Simulation summary

KNi₂Se₂ (space group I4/mmm), double counting: fixed, kelvin: 600 / PBEsol+DMFT at 600 K with a fixed double counting, paramagnetic / paramagnet's gap by DMFT 0.0 eV / mass enhancement by DMFT 1.7 / electronic heat capacity coefficient γ by DMFT, per formula unit 19.3 mJ/(mol K²) / paramagnet's largest lasting local moment along one axis by DMFT 0.3 μB / largest instantaneous local moment along one axis by DMFT 1.05 μB; vs lab value: KNi2Se2 (I4/mmm): band gap 0 eV (metallic, no gap), Sommerfeld coefficient 44 mJ/(mol K²) (with a mass enhanced only at low temperatures, from 2 to 10 K, by heat capacity, on a powder)
cubic SrVO₃ (space group Pm3̄m), double counting: following, kelvin: 600 / PBEsol+DMFT at 600 K, paramagnetic / paramagnet's gap by DMFT 0.0 eV / mass enhancement by DMFT 1.6 / electronic heat capacity coefficient γ by DMFT, per formula unit 7.7 mJ/(mol K²) / paramagnet's largest lasting local moment along one axis by DMFT 0.4 μB / largest instantaneous local moment along one axis by DMFT 1.58 μB; vs lab value: SrVO3 (Pm-3m): Sommerfeld coefficient 8.2 mJ/(mol K²) (from about 0.5 to 20 K, by heat-pulse calorimetry, on a polycrystal)
Sr₂RhO₄ (space group Cmce), double counting: following, kelvin: 600 / PBEsol+DMFT at 600 K, paramagnetic / paramagnet's gap by DMFT 0.0 eV / mass enhancement by DMFT 1.6 / electronic heat capacity coefficient γ by DMFT, per formula unit 21.3 mJ/(mol K²) / paramagnet's largest lasting local moment along one axis by DMFT 0.5 μB / largest instantaneous local moment along one axis by DMFT 1.40 μB; vs lab value: Sr2RhO4 (I41/acd): Sommerfeld coefficient 17.71 mJ/(mol K²) (from 1.5 to 7 K, from the heat capacity, on a single crystal)
orthorhombic perovskite CaVO₃, double counting: following, kelvin: 600 / PBEsol+DMFT at 600 K, paramagnetic / paramagnet's gap by DMFT 0.0 eV / mass enhancement by DMFT 1.7 / electronic heat capacity coefficient γ by DMFT, per formula unit 9.9 mJ/(mol K²) / paramagnet's largest lasting local moment along one axis by DMFT 0.5 μB / largest instantaneous local moment along one axis by DMFT 1.57 μB; vs lab value: CaVO3 (Pnma): Sommerfeld coefficient 9.25 mJ/(mol K²) (below 20 K, by heat-pulse calorimetry, on a polycrystal)